ZnTa2O6 (P42/mnm) by DFT-HSE06 => calculated E_g (direct) 4.51 eV [experiment: ZnTa2O6 (Pbcn): band gap 4.36 eV]
RhCo (C2/m) by MACE-MPA-0 (machine-learned potential) => formation energy 0.06 eV atom⁻¹
LaBiO₂Te (I4mm, tetragonal) by DFT-HSE06 => calculated bandgap 1.39 eV
In₂S₂Te (R3m, rhombohedral) by DFT (LDA) => lowest zone-centre optic mode frequency (negative when imaginary) 47.18 cm-1
GaAl₃P₂Bi₂ (R3m, rhombohedral) by DFT (LDA) => average volume per atom 25.4 Å³/atom
B3N2P (Fmm2) by HSE06+D3(BJ) => calculated bandgap 1.24 eV
VRh₂Cu (Pmmn, orthorhombic) by DFT-r2SCAN => formation energy -0.33 eV atom⁻¹
KNaAsSe₃ (Cmcm, orthorhombic) by r2SCAN+rVV10 => T_lum (film thickness 10 nm) 81 %, spectral width of the hyperbolic regime 1.36 eV, average imaginary part of the interband relative permittivity (800–2500 nm) 0.41
KScO2 (R-3m), interstitial Sc, in the growth that favours it most by r2SCAN with HSE06 band edges (remark: further charges may be stable) => formation energy with the Fermi level at midgap 3.83 eV
silicon aluminum germanium boron oxide glass (Si₀.₄Al₀.₂₅Ge₀.₂₂B₀.₁₃O₁.₈₁) by r2SCAN+rVV10 (remark: a learned potential made the glass; the cells have voids) => electronic dielectric constant 2.37, total static dielectric constant 5.00
ZnFe₂V₃O₁₁ (P1̄, triclinic) by r2SCAN+U => separation of the two highest valence bands in the VBM spin channel 1.17 eV
Zr₄C₃Sb (P6₃/mmc, hexagonal) by DFT-r2SCAN => density of states at the Fermi energy 0.24 per eV per atom
Zr₂Pd₂InBi (I4̄2d, tetragonal) by HSE06 + spin-orbit coupling => intrinsic σ/τ at 300 K 6.4e-05 ×10¹⁸ per Ω m s, intrinsic σ/τ at 600 K 0.045 ×10¹⁸ per Ω m s, intrinsic σ/τ at 900 K 0.51 ×10¹⁸ per Ω m s
CoCuSn8 (C222), on the lattice of CuPtSn8 by DFT-r2SCAN => DOS within ~0.2 eV of E_F 0.423 states/eV per atom
LuRuB2 (Pnma), (201) surface by DFT-PBEsol => surface energy γ 2.61 J m-2
Rb₂PbHgO₄ (C2, monoclinic) by DFT-r2SCAN => mean Rb Bader volume 24.8 Å^3, mean Pb Bader volume 19.3 Å^3, mean Hg Bader volume 22.6 Å^3, mean O Bader volume 16.6 Å^3
LaAu(CO3)2 (C2/c) by DFT-r2SCAN => elastic stiffness C46 -0.5 GPa
NiPtIn₄ (P4/mmm, tetragonal) by DFT-r2SCAN => wavelength at the reflectance minimum 540 nm, reflectivity at the dip wavelength 49 %
ZnIn₂Te₂S₂ (P1, triclinic) by HSE06 + spin-orbit coupling => ratio of electrical conductivity to relaxation time along the highest-conductivity axis at 900 K without doping 0.00016 ×10¹⁸ per Ω m s, second-largest principal value of intrinsic σ/τ at 900 K 9.3e-05 ×10¹⁸ per Ω m s, electrical conductivity divided by relaxation time (undoped, third-best conducting axis, 900 K) 7e-05 ×10¹⁸ per Ω m s
Ag3TaSe4 (P-43m) by SCAN (remark: doubtful: it includes the strain energy of another functional's geometry) => formation energy -0.44 eV atom⁻¹
Zn2W3O8 (R-3m) by r2SCAN+U => BTE-calculated LTC along the a axis at 300 K using r2SCAN+U 12.70 W/m-K, lattice thermal conductivity along the b axis at 300 K (BTE, r2SCAN+U) 12.70 W/m-K, c-axis lattice thermal conductivity at 300 K from the Boltzmann transport equation with r2SCAN+U 3.89 W/m-K, phonon thermal conductivity κ_ph in the direction where it is highest, from the Boltzmann equation with r2SCAN+U at 300 K 12.70 W/m-K, phonon mean free path at 50% cumulative lattice thermal conductivity at 300 K (BTE, r2SCAN+U) 57.1 nm, average lattice thermal conductivity of the isotopically pure crystal at 300 K (BTE, r2SCAN+U) 9.90 W/m-K
Nb4NiInC2 (P-6m2) by DFT-r2SCAN => L* value 77, a* 2, CIELAB yellow-blue coordinate b* -1, C*_ab 2
Mg₄Ag₁₅Sn (P4/mmm, tetragonal) by DFT-r2SCAN => wavelength at the reflectance minimum 480 nm, reflectivity at the dip wavelength 58 %
CaAu2Si2 (Fmmm) by DFT-r2SCAN => average volume per atom 18.9 Å³/atom [experiment: CaAu2Si2 (I4/mmm): volume 18.70 Å³/atom (diffraction)]
NiGaCrO₄ (P4₁22, tetragonal) by r2SCAN+U shifted to the HSE06 gap => long-wavelength refractive index 2.03, clamped-ion dielectric permittivity ε(∞) 4.12, refractive index at 589 nm 2.07, Δn(λ → ∞) 0.004, birefringence (λ = 589 nm) 0.005, V_d 33
CaTaIr₂Al (I4̄m2, tetragonal) by DFT-r2SCAN => calculated bandgap 0.00 eV
Ta6W5Al (Immm) by DFT-r2SCAN => real permittivity ε′ at 633 nm -0.60, absorptive part ε_2 of the complex permittivity for 633 nm light 27
BeZnS₂ (P4̄m2, tetragonal), uniaxially strained by -1.5% along [001] by DFT-PBEsol (remark: without LO-TO splitting) => maximum zone-center phonon frequency (no LO-TO splitting) 567 cm-1
Be₂SnGeP₄ (I4̄, tetragonal), biaxially strained by -1.5% in the (001) plane, cell otherwise fixed by DFT-PBEsol => lowest zone-centre optic mode frequency (negative when imaginary) 108.8 cm-1
Sr₂Sb₂O₂Se₃ (C2/m, monoclinic) by HSE06 + spin-orbit coupling => intrinsic thermopower along the most conductive direction at 600 K -552 μV K⁻¹, intrinsic thermopower along the most conductive direction at 900 K -314 μV K⁻¹, intrinsic S at T = 600 K along the principal axis with the second-largest σ 450 μV K⁻¹, intrinsic S at T = 900 K along the principal axis with the second-largest σ 310 μV K⁻¹, undoped Seebeck coefficient along the third-best conducting direction at 600 K 772 μV K⁻¹, undoped Seebeck coefficient along the third-best conducting direction at 900 K 554 μV K⁻¹
K₂PbHgI₄ (C2/m, monoclinic) by r2SCAN+rVV10 => avg. Bader charge (K) 0.83 e, avg. Bader charge (Pb) 1.03 e, avg. Bader charge (Hg) -0.07 e, avg. Bader charge (I) -0.65 e
SrCuScTe2S (Cmcm) by DFT-r2SCAN => mean Sr Bader volume 19.5 Å^3, mean Cu Bader volume 14.1 Å^3, mean Sc Bader volume 11.3 Å^3, mean Te Bader volume 39.1 Å^3, mean S Bader volume 26.5 Å^3